crystal & symmetry & system & functional & result & observed \\
\hline
RhGa & P2$_1$3 & - & PET-OMAD-S (machine-learned potential) & lowest optical phonon at the zone centre (negative if imaginary) 94.05 cm⁻¹; mean linear thermal expansion coefficient at 300 K 11.82 10⁻⁶/K; mean Grüneisen parameter at 300 K 2.203; heat capacity at constant pressure at 300 K 48.46 J/(mol K); entropy at 298.15 K 68.52 J/(mol K) & - \\
LiPtGa$_2$ & Fm$\bar{3}$m & - & DFT (PBEsol) & lowest optical phonon at the zone centre (negative if imaginary) 136.2 cm⁻¹; mean linear thermal expansion coefficient at 300 K 15.31 10⁻⁶/K; mean Grüneisen parameter at 300 K 2.004; heat capacity at constant pressure at 300 K 95.08 J/(mol K); entropy at 298.15 K 136.12 J/(mol K) & - \\
In3AlP4 & P-4m2 & - & PET-OMAD-S (machine-learned potential) & lowest optical phonon at the zone centre (negative if imaginary) 60.31 cm⁻¹; mean linear thermal expansion coefficient at 300 K 4.732 10⁻⁶/K; mean Grüneisen parameter at 300 K 0.646; heat capacity at constant pressure at 300 K 178.00 J/(mol K); entropy at 298.15 K 236.96 J/(mol K) & - \\
calcite-type AlBO$_3$ & - & - & DFT (PBEsol) & lowest optical phonon at the zone centre (negative if imaginary) 314.1 cm⁻¹; mean linear thermal expansion coefficient at 300 K 5.427 10⁻⁶/K; mean Grüneisen parameter at 300 K 1.156; heat capacity at constant pressure at 300 K 71.35 J/(mol K); entropy at 298.15 K 46.960 J/(mol K) & - \\
TiCuAl & P3m1 & - & DFT (PBEsol) & lowest optical phonon at the zone centre (negative if imaginary) 88.09 cm⁻¹; mean linear thermal expansion coefficient at 300 K 15.57 10⁻⁶/K; thermal expansion coefficient across the c axis at 300 K 22.27 10⁻⁶/K; thermal expansion coefficient along the c axis at 300 K 2.179 10⁻⁶/K; mean Grüneisen parameter at 300 K 2.000; heat capacity at constant pressure at 300 K 71.04 J/(mol K) & - \\
LT-TiPtGe & - & P = 6 GPa & PET-OMAD-S (machine-learned potential) & lowest optical phonon at the zone centre (negative if imaginary) 213.6 cm⁻¹; mean linear thermal expansion coefficient at 300 K 6.739 10⁻⁶/K; mean Grüneisen parameter at 300 K 1.680; heat capacity at constant pressure at 300 K 69.45 J/(mol K); entropy at 298.15 K 89.25 J/(mol K) & - \\
Ga$_2$S$_3$ & R$\bar{3}$c & - & DFT (PBEsol) & lowest optical phonon at the zone centre (negative if imaginary) 72.43 cm⁻¹; mean linear thermal expansion coefficient at 300 K 11.07 10⁻⁶/K; mean Grüneisen parameter at 300 K 1.496; heat capacity at constant pressure at 300 K 115.00 J/(mol K); entropy at 298.15 K 144.25 J/(mol K) & Ga2S3 (Cc): heat capacity 24.999 cal/(mol K) (298 K), standard entropy 139.8 J/(mol K) (298 K) \\
BAlP$_2$ & P$\bar{4}$m2 & - & DFT (PBEsol) & lowest optical phonon at the zone centre (negative if imaginary) 178.6 cm⁻¹; mean linear thermal expansion coefficient at 300 K 3.347 10⁻⁶/K; thermal expansion coefficient across the c axis at 300 K 3.366 10⁻⁶/K; thermal expansion coefficient along the c axis at 300 K 3.308 10⁻⁶/K; mean Grüneisen parameter at 300 K 0.586; heat capacity at constant pressure at 300 K 74.40 J/(mol K) & - \\
Ir$_2$CuAl & P4/mmm & - & DFT (PBEsol) & lowest optical phonon at the zone centre (negative if imaginary) 73.25 cm⁻¹; mean linear thermal expansion coefficient at 300 K 8.205 10⁻⁶/K; mean Grüneisen parameter at 300 K 2.130; heat capacity at constant pressure at 300 K 95.12 J/(mol K); entropy at 298.15 K 125.20 J/(mol K) & - \\
Na$_2$O & Fm$\bar{3}$m & - & PET-OMAD-S (machine-learned potential) & lowest optical phonon at the zone centre (negative if imaginary) 237.8 cm⁻¹; mean linear thermal expansion coefficient at 300 K 26.29 10⁻⁶/K; mean Grüneisen parameter at 300 K 1.428; heat capacity at constant pressure at 300 K 69.45 J/(mol K); entropy at 298.15 K 77.04 J/(mol K) & heat capacity 69.1 J/(mol K) (298 K), standard entropy 75.1 J/(mol K) (298 K) \\
anatase HfO$_2$ & - & - & PET-OMAD-S (machine-learned potential) & lowest optical phonon at the zone centre (negative if imaginary) 108.2 cm⁻¹; mean linear thermal expansion coefficient at 300 K 2.713 10⁻⁶/K; mean Grüneisen parameter at 300 K 0.653; heat capacity at constant pressure at 300 K 58.08 J/(mol K); entropy at 298.15 K 63.39 J/(mol K) & HfO2 (phase not stated): linear thermal expansion coefficient 5.85 10⁻⁶/K, heat capacity 60.27 J/(mol K), standard entropy 14.18 cal/(mol K) (298 K) \\
hcp Mg & P63/mmc & - & DFT (PBEsol) & lowest optical phonon at the zone centre (negative if imaginary) 126.4 cm⁻¹; mean linear thermal expansion coefficient at 300 K 23.26 10⁻⁶/K; thermal expansion coefficient across the c axis at 300 K 20.61 10⁻⁶/K; thermal expansion coefficient along the c axis at 300 K 28.57 10⁻⁶/K; mean Grüneisen parameter at 300 K 1.513; heat capacity at constant pressure at 300 K 24.51 J/(mol K) & linear thermal expansion coefficient 26 10⁻⁶/K (hexagonal), linear thermal expansion coefficient 25.6 10⁻⁶/K (hcp, single crystal, in the basal plane, 293 to 373 K), linear thermal expansion coefficient 26 10⁻⁶/K (along c, 293 K), Grüneisen parameter 1.51 (hexagonal, 298 K), heat capacity 24.8 J/(mol K) (298.15 K) \\
CaMg$_2$N$_2$ & P$\bar{3}$m1 & - & PET-OMAD-S (machine-learned potential) & lowest optical phonon at the zone centre (negative if imaginary) 184.7 cm⁻¹; mean linear thermal expansion coefficient at 300 K 11.28 10⁻⁶/K; thermal expansion coefficient across the c axis at 300 K 6.718 10⁻⁶/K; thermal expansion coefficient along the c axis at 300 K 20.39 10⁻⁶/K; mean Grüneisen parameter at 300 K 1.449; heat capacity at constant pressure at 300 K 99.90 J/(mol K) & - \\
NbTiMo2 & Cmmm & - & PET-OMAD-S (machine-learned potential) & lowest optical phonon at the zone centre (negative if imaginary) 96.64 cm⁻¹; mean linear thermal expansion coefficient at 300 K 6.836 10⁻⁶/K; mean Grüneisen parameter at 300 K 1.547; heat capacity at constant pressure at 300 K 94.32 J/(mol K); entropy at 298.15 K 121.92 J/(mol K) & - \\
In$_2$AlP$_3$ & I$\bar{4}$m2 & - & PET-OMAD-S (machine-learned potential) & lowest optical phonon at the zone centre (negative if imaginary) 63.63 cm⁻¹; mean linear thermal expansion coefficient at 300 K 3.766 10⁻⁶/K; mean Grüneisen parameter at 300 K 0.518; heat capacity at constant pressure at 300 K 132.54 J/(mol K); entropy at 298.15 K 172.92 J/(mol K) & - \\
calcite LuBO$_3$ & - & - & DFT (PBEsol) & lowest optical phonon at the zone centre (negative if imaginary) 97.53 cm⁻¹; mean linear thermal expansion coefficient at 300 K 2.217 10⁻⁶/K; mean Grüneisen parameter at 300 K 0.405; heat capacity at constant pressure at 300 K 82.50 J/(mol K); entropy at 298.15 K 90.25 J/(mol K) & linear thermal expansion coefficient -0.33 10⁻⁶/K (in the basal plane, 293 K, high-temperature powder XRD) \\
SnCdSe$_2$ & R$\bar{3}$m & - & DFT (PBEsol) & lowest optical phonon at the zone centre (negative if imaginary) 69.63 cm⁻¹; mean linear thermal expansion coefficient at 300 K 19.87 10⁻⁶/K; mean Grüneisen parameter at 300 K 2.277; heat capacity at constant pressure at 300 K 101.88 J/(mol K); entropy at 298.15 K 185.92 J/(mol K) & - \\
ordered Cd$_{0.5}$Zn$_{0.5}$Se$_{0.5}$Te$_{0.5}$ & R3m & - & PET-OMAD-S (machine-learned potential) & lowest optical phonon at the zone centre (negative if imaginary) 36.35 cm⁻¹; mean linear thermal expansion coefficient at 300 K 5.659 10⁻⁶/K; mean Grüneisen parameter at 300 K 0.561; heat capacity at constant pressure at 300 K 48.38 J/(mol K); entropy at 298.15 K 85.28 J/(mol K) & - \\
hcp Sc & P63/mmc & - & DFT (PBEsol) & lowest optical phonon at the zone centre (negative if imaginary) 135.7 cm⁻¹; mean linear thermal expansion coefficient at 300 K 8.959 10⁻⁶/K; mean Grüneisen parameter at 300 K 0.880; heat capacity at constant pressure at 300 K 25.10 J/(mol K); entropy at 298.15 K 34.01 J/(mol K) & linear thermal expansion coefficient 10 10⁻⁶/K, Grüneisen parameter 1.16 (hcp (α), 298 K), heat capacity 25.4 J/(mol K) (298 K), standard entropy 34.64 J/(mol K) (hexagonal, 298.15 K) \\
nickeline (NiAs) & - & P = 2 GPa & PET-OMAD-S (machine-learned potential) & lowest optical phonon at the zone centre (negative if imaginary) 135.9 cm⁻¹; mean linear thermal expansion coefficient at 300 K 12.77 10⁻⁶/K; mean Grüneisen parameter at 300 K 2.045; heat capacity at constant pressure at 300 K 48.02 J/(mol K); entropy at 298.15 K 67.10 J/(mol K) & NiAs (P63/mmc) at ambient pressure: standard entropy 45.4 J/(mol K) (298.15 K) \\
AlB2-type HfB$_2$ & - & - & DFT (PBEsol) & lowest optical phonon at the zone centre (negative if imaginary) 450.2 cm⁻¹; mean linear thermal expansion coefficient at 300 K 4.685 10⁻⁶/K; thermal expansion coefficient across the c axis at 300 K 3.930 10⁻⁶/K; thermal expansion coefficient along the c axis at 300 K 6.195 10⁻⁶/K; mean Grüneisen parameter at 300 K 1.357; heat capacity at constant pressure at 300 K 48.39 J/(mol K) & linear thermal expansion coefficient 5.7 10⁻⁶/K, linear thermal expansion coefficient 6.39 10⁻⁶/K (polycrystal, in the basal plane, 298 to 1023 K, high-temperature X-ray diffraction), linear thermal expansion coefficient 6 10⁻⁶/K (along c, 300 K, high-temperature X-ray powder diffraction), heat capacity 49.45 J/(mol K) (298 K) \\
LiRuIn$_2$ & Fm$\bar{3}$m & - & PET-OMAD-S (machine-learned potential) & lowest optical phonon at the zone centre (negative if imaginary) 145.6 cm⁻¹; mean linear thermal expansion coefficient at 300 K 12.94 10⁻⁶/K; mean Grüneisen parameter at 300 K 1.747; heat capacity at constant pressure at 300 K 94.32 J/(mol K); entropy at 298.15 K 135.32 J/(mol K) & - \\
alpha-NbPd$_3$ & - & - & PET-OMAD-S (machine-learned potential) & lowest optical phonon at the zone centre (negative if imaginary) 146.2 cm⁻¹; mean linear thermal expansion coefficient at 300 K 10.55 10⁻⁶/K; thermal expansion coefficient across the c axis at 300 K 8.866 10⁻⁶/K; thermal expansion coefficient along the c axis at 300 K 13.91 10⁻⁶/K; mean Grüneisen parameter at 300 K 2.500; heat capacity at constant pressure at 300 K 97.48 J/(mol K) & - \\
NbP & I4$_1$md & P = 3 GPa & DFT (PBEsol) & lowest optical phonon at the zone centre (negative if imaginary) 190.9 cm⁻¹; mean linear thermal expansion coefficient at 300 K 4.848 10⁻⁶/K; mean Grüneisen parameter at 300 K 1.359; heat capacity at constant pressure at 300 K 42.44 J/(mol K); entropy at 298.15 K 40.88 J/(mol K) & - \\